Computed values

formula & symmetry & case & functional & result & experiment \\
\hline
Ag3 Ir1 & Pm$\bar{3}$m, no. 221 & - & TPSS & cell volume per atom 16 Å3/atom & - \\
Tb$_2$Ni$_2$B$_2$C$_2$H & Pm, no. 6 & spin-paired calculation & r2SCAN meta-GGA & cell volume per atom 11 Å3/atom & - \\
Mo1 S4 Ta1 & C2/m, no. 12 & 2D slab, 2-layer & rev-vdW-DF2 & cleaving energy 0.4 J/m² & - \\
vacancy-ordered double perovskite cesium hexachlorotellurate & - & - & r2SCAN+rVV10 & computed VBM–CBM gap 2.8 eV & optical gap 3.15 eV (powder, 300 K, UV-vis absorption) \\
InGaAlP3 & Imm2 & - & HSE06@PBE & computed VBM–CBM gap 2.3 eV & - \\
Li2MgBr4 & Cmmm & - & GGA-PBE & crystal density 3.48 g cm⁻³; energy above the convex hull of competing phases 17 meV atom⁻¹; atomization energy per atom 2.99 eV atom⁻¹ & - \\
F2 Rb1 & Pa$\bar{3}$, no. 205 & - & r2SCAN meta-GGA & cell volume per atom 23 Å3/atom & - \\
L10 iron platinum & P4/mmm, no. 123 & - & r2SCAN meta-GGA & cell volume per atom 14 Å3/atom & volume 13.80 Å³/atom (diffraction) \\
Zr3Ir2PtGa3 & P-62m & - & r2SCAN meta-GGA & ΔE$_f$ -1.0 eV atom⁻¹ & - \\
RbBe2(BO3)F2 & R32 & - & HSE06 hybrid DFT & computed VBM–CBM gap 7.9 eV & optical gap 7.75 eV (UV absorption edge) \\
I2 Ir1 Sr2 & P$\bar{3}$m1, no. 164 & - & rev-vdW-DF2 & cell volume per atom 37 Å3/atom & - \\
Br4 Cr1 Fe1 & Pc, no. 7 & element: Cr & r2SCAN+U+V (U and V by linear response) & fundamental gap from Hubbard-corrected r2SCAN (r2SCAN+U+V) 3.08 eV & - \\
AlSn4Ta3O13 & P1 & - & r2SCAN with independent particles and G0W0's gap, at long wavelengths & Δn(ω→0) in the IPA 0.050; static refractive index in the independent-particle approximation 2.33 & - \\
MnIr3Ga2 & P4/mmm & - & r2SCAN meta-GGA & maximum local magnetic moment 3.91 μB; magnetization 0.00 T; Fermi-level spin polarization magnitude 0.0 %; energy advantage of parallel spin alignment over the best alternative arrangement -23 meV per magnetic atom & - \\
GaCrSe3 & C2/m & - & GGA-PBE & crystal density 5.34 g cm⁻³; energy above the convex hull of competing phases 83 meV atom⁻¹; atomization energy per atom 3.42 eV atom⁻¹ & - \\
Mg5CdAs & P4/mmm & - & r2SCAN+rVV10, from the optical spectrum & free-carrier plasma frequency ω$_p$ 5.51 eV & - \\
carbon (C) & Fd$\bar{3}$m, no. 227 & - & rev-vdW-DF2 & modulus of rigidity (Hill average) 516.6 GPa; modulus of elasticity (Hill average) 1110 GPa; relative energy E$_{rel}$ (reference: P63/mmc structure) 39.72 meV atom⁻¹; Poisson's ratio from the Hill-averaged bulk and shear moduli 0.074; empirically predicted hardness H$_V$ 78.02 GPa & shear modulus 532.23 GPa (cubic, 298 K), Young's modulus 1000 GPa (diamond, type IIa), Poisson's ratio 0.07 (diamond, CVD), Vickers hardness 10000 kgf/mm² (diamond, CVD diamond) \\
ordered Hg$_{0.5}$Zn$_{0.5}$S & P6$_3$mc, no. 186 & - & GGA-PBEsol & minimum optical phonon frequency ω$_{min}$ at the Γ point (imaginary modes negative) 24.36 1/cm; orientation-averaged phonon thermal conductivity at 300 K 2.115 W/m·K; lattice thermal conductivity perpendicular to the c axis at 300 K 2.466 W/m·K; c-axis κ$_{lat}$ at 300 K 1.414 W/m·K; average lattice thermal conductivity of the isotopically pure crystal at 300 K 2.157 W/m·K & - \\
Ca3PCl3 & Pm-3m & +3% biaxial strain in the (001) plane & GGA-PBEsol & minimum optical phonon frequency ω$_{min}$ at the Γ point (imaginary modes negative) 72.12 1/cm; orientation-averaged phonon thermal conductivity at 300 K 3.170 W/m·K; lattice thermal conductivity perpendicular to the c axis at 300 K 2.737 W/m·K; c-axis κ$_{lat}$ at 300 K 4.037 W/m·K; average lattice thermal conductivity of the isotopically pure crystal at 300 K 3.211 W/m·K & - \\
Ag1 Li1 Mg2 & Fm$\bar{3}$m, no. 225 & - & phonons alone in r2SCAN, at 300 K & electron MFP at 300 K from r²SCAN 21.3 nm & - \\
ordered PbS$_{0.25}$Se$_{0.25}$Te$_{0.5}$ & Pmm2, no. 25 & - & PET-MAD-S 1.6 (machine-learned potential) & minimum optical phonon frequency ω$_{min}$ at the Γ point (imaginary modes negative) -84.93 1/cm & - \\
Ir1 Tc3 & P6$_3$/mmc, no. 194 & - & r2SCAN meta-GGA & cell volume per atom 14 Å3/atom & - \\
C2 Ca1 Cl2 O4 & Fdd2, no. 43 & - & GGA-PBE & crystal density 1.65 g cm⁻³; energy above the convex hull of competing phases 57 meV atom⁻¹; atomization energy per atom 5.32 eV atom⁻¹ & - \\
Mn2Ni4InSn & P4/mmm & - & r2SCAN meta-GGA & ΔE$_f$ -0.2 eV atom⁻¹ & - \\
A-type yttrium(III) oxide & - & temperature: 300 & Boltzmann equation in r2SCAN & lattice thermal conductivity (κ$_{xx}$ + κ$_{yy}$ + κ$_{zz}$)/3 at 300 K in r2SCAN 5.8 W/m·K & Y2O3 (cubic, Ia-3): thermal conductivity 14 W/(m K) (polycrystal, 300 K) \\
Cl1 Lu1 O2 Pb1 & P2$_1$/m, no. 11 & - & HSE06 hybrid DFT & net magnetic moment μ 0.0 μB per atom & - \\
Rb3BP2 & C2/c & - & r2SCAN meta-GGA & cell volume per atom 33 Å3/atom & volume 32.33 Å³/atom (diffraction) \\
HgF2 & Fm-3m & -0.8% uniaxial strain along [111] & PBE+D3(BJ) & cell volume per atom 15 Å3/atom & unstrained HgF2 (Fm-3m): volume 14.17 Å³/atom (diffraction) \\
tetragonal perovskite potassium niobium oxide & - & - & r2SCAN meta-GGA & crystal density 4.60 g cm⁻³; atomization energy per atom 5.94 eV atom⁻¹ & KNbO3 (orthorhombic, Amm2): density 4.621 g/cm³ (single crystal) \\
Ga8 Re1 V1 & Pm$\bar{3}$m, no. 221 & - & r2SCAN meta-GGA & net magnetic moment μ 0.0 μB per atom & - \\
B26 O40 Pb1 & C2, no. 5 & - & HSE06 hybrid DFT & computed VBM–CBM gap 4.6 eV & - \\
Zr4CoP & P4/mcc & - & r2SCAN+rVV10 & computed VBM–CBM gap 0.0 eV & - \\